r2SCAN+SOC run on tetragonal YPd₅Al₄ (P4/mmm), -0.75% uniaxial strain along [100] finished: cell volume per atom = 15 Å³/atom
DFT-r2SCAN run on orthorhombic AuGaSiO₅ (Pnma) finished: cell volume per atom = 14 Å³/atom
DFT-PBEsol run on Sc2Cu3Ga (R-3m) finished: cell volume per atom = 15 Å³/atom
DFT-r2SCAN run on trigonal PdPtAu (P3̄m1) finished: cell volume per atom = 16 Å³/atom
DFT-r2SCAN run on monoclinic Ni₁₅Zn₁₂Al₂As₂ (C2/m) finished: cell volume per atom = 12 Å³/atom
r2SCAN+rVV10 run on GeSe4 (P-4) finished: cell volume per atom = 27 Å³/atom
DFT-r2SCAN run on tetragonal FeRh₄Ga₅ (P4/mmm) finished: cell volume per atom = 13 Å³/atom
DFT-PBEsol run on monoclinic La₂Sc₄Sb₂S (Cm) finished: cell volume per atom = 25 Å³/atom
r2SCAN+U run on triclinic Sr₅Cr₃F₁₉ (P1) finished: cell volume per atom = 14 Å³/atom
PET-OMat-S (machine-learned potential) run on tetragonal manganese distannide (P4/mmm) (remark: not the ground state) finished: cell volume per atom = 23 Å³/atom; vs experimental value: MnSn2 (I4/mcm): volume = 19.94 Å³/atom (157 K, diffraction)
LAK run on Ti₃GaC₂ MAX phase finished: cell volume per atom = 13 Å³/atom
r2SCAN+rVV10 run on orthorhombic La₄AsTe₃ (Cmmm) finished: cell volume per atom = 33 Å³/atom
PET-OMat-S (machine-learned potential) run on tetragonal PbHg₄Te₅ (I4̄m2) finished: cell volume per atom = 39 Å³/atom
r2SCAN+rVV10 run on trigonal NaMgHgSbTe (P3m1) finished: cell volume per atom = 30 Å³/atom
rVV10 run on triclinic C₂₀H₁₆Br₄InS₈Se₈ (P1̄) finished: cell volume per atom = 16 Å³/atom
DFT-r2SCAN run on monoclinic iridium monosilicide (P2₁/c), -1.2% biaxial strain in the (001) plane finished: cell volume per atom = 14 Å³/atom; vs experimental value: unstrained IrSi (Pnma): volume = 13.99 Å³/atom (diffraction)
r2SCAN+rVV10 run on MnVSe3 (P21/m), +2.25% biaxial strain in the (001) plane finished: cell volume per atom = 21 Å³/atom
DFT-HSE06 run on tetragonal Sc₅Cu₄Al (P4/mmm) finished: cell volume per atom = 18 Å³/atom
DFT-r2SCAN run on Rh4ZnGa3 (R-3m) finished: cell volume per atom = 13 Å³/atom
DFT-r2SCAN run on monoclinic Pb₂(C₂O₄)Cl₂ (C2/m) finished: cell volume per atom = 17 Å³/atom
DFT-r2SCAN run on orthorhombic TmPtGe₂ (Immm) finished: cell volume per atom = 19 Å³/atom
DFT-r2SCAN run on trigonal Ba₃OS₂ (P3̄m1), P3m1 order with 33% unlike pairs finished: cell volume per atom = 29 Å³/atom
MACE-MPA-0 (machine-learned potential) run on cubic yttria (Ia3̄) finished: cell volume per atom = 15 Å³/atom; vs experimental value: volume = 14.90 Å³/atom (295 K, diffraction)
r2SCAN+rVV10+SOC run on rhombohedral RbLaIn₂Cl₆ (R3) (remark: doubtful: it relaxed to a cell whose proportions differ from the given one's by over 8%) finished: cell volume per atom = 33 Å³/atom
DFT-r2SCAN run on Ba5Au2Sn (I4/mcm) finished: cell volume per atom = 40 Å³/atom
r2SCAN+SOC run on Ta₂AlC MAX phase finished: cell volume per atom = 14 Å³/atom
DFT-PBEsol run on IrCu5 (R32) finished: cell volume per atom = 12 Å³/atom
DFT-r2SCAN run on Ho2Ni3Si5 (Ibam) finished: cell volume per atom = 15 Å³/atom
r2SCAN+U+rVV10 run on Pb2VCl6 (R-3) finished: cell volume per atom = 26 Å³/atom
DFT-r2SCAN run on YSc2S3 (P-3m1) finished: cell volume per atom = 19 Å³/atom
DFT-r2SCAN run on rhombohedral KSr₃BiO₆ (R3̄c) finished: cell volume per atom = 16 Å³/atom
vdW-DF3-opt1 run on tetragonal Hf₄Ru₅Li (P4/mmm) finished: cell volume per atom = 16 Å³/atom